## CaLuAlO4 (I4mm)
r2SCAN results
volume: 10.9 Å³ per atom

## CuAu-ordered Ga$_{0.5}$Al$_{0.5}$N
LDA results
volume: 10.6 Å³ per atom

## OsO2 (P42/mnm)
PET-OMAD-S (machine-learned potential) results
volume: 10.5 Å³ per atom
experimental value: volume = 10.75 Å³/atom (diffraction)

## Al3P2As (Imm2)
TPSS results
volume: 21.5 Å³ per atom

## ZnIn3AsS4 (P1)
r2SCAN results
volume: 25.7 Å³ per atom

## Pd2AuInSn (P3m1)
PBEsol results
volume: 18.9 Å³ per atom

## Ta (Im-3m)
PBEsol results
volume: 17.7 Å³ per atom
experimental value: volume = 18.06 Å³/atom (diffraction)

## MnFeF$_{5}$ (#150)
r2SCAN+U results
volume: 17.5 Å³ per atom

## ZnSe$_{9}$ (#5)
r2SCAN+rVV10 results
volume: 24.9 Å³ per atom

## KYS$_{2}$ (#166), under biaxial strain of +1.5% in the (0001) plane
SevenNet-l3i5+D3(BJ) (machine-learned potential) results
volume: 25.7 Å³ per atom
experimental value: unstrained KYS2 (R-3m): volume = 25.54 Å³/atom (293 K, diffraction)

## ZnGeN$_{2}$ (#166), under biaxial strain of -2.4% in the (0001) plane
PBEsol results
volume: 9.1 Å³ per atom
experimental value: unstrained ZnGeN2 (Pna21): volume = 11.40 Å³/atom (diffraction)

## ZrTi2AuN (P4/mmm)
r2SCAN results
volume: 15.2 Å³ per atom

## LiScS$_{2}$ (#156)
r2SCAN results
volume: 19.6 Å³ per atom

## shandite-type Ni$_{3}$Sn$_{2}$S$_{2}$
r2SCAN results
volume: 16.3 Å³ per atom
experimental value: volume = 16.19 Å³/atom (diffraction)

## CuZrTaSe$_{5}$ (#36)
r2SCAN+rVV10 results
volume: 23.9 Å³ per atom

## zinc-blende CdS, under biaxial strain of +2% in the (111) plane
LDA results
volume: 24.9 Å³ per atom
experimental value: unstrained CdS (F-43m): volume = 24.81 Å³/atom (diffraction)

## MgCd$_{2}$Te$_{3}$ (#119)
PBE+D3 results
volume: 34.9 Å³ per atom

## wurtzite CdSe (P63mc), at 2 GPa
LDA results
volume: 26.2 Å³ per atom
experimental value: CdSe (P63mc) at ambient pressure: volume = 28.05 Å³/atom (diffraction)

## Ca2YTaO6 (P21/c)
PBE results
volume: 13.3 Å³ per atom

## SmPd2P2 (I4/mmm)
r2SCAN results
volume: 16.8 Å³ per atom

## TiMoN (#160)
PET-OMat-S (machine-learned potential) results
volume: 12.4 Å³ per atom

## hieratite (K$_{2}$SiF$_{6}$)
r2SCAN results
volume: 14.4 Å³ per atom
experimental value: volume = 14.95 Å³/atom (298 K, diffraction)

## Ti$_{2}$Nb$_{3}$Al$_{15}$ (#71)
r2SCAN results
volume: 15.7 Å³ per atom

## NiI$_{2}$ (#58)
r2SCAN+rVV10 results
volume: 28.2 Å³ per atom